Radon has no positive atomic electron affinity: its atomic anion is unbound.

The atomic electron affinity of thorium is 59 kJ/mol.

The atomic electron affinity of uranium is 30 kJ/mol.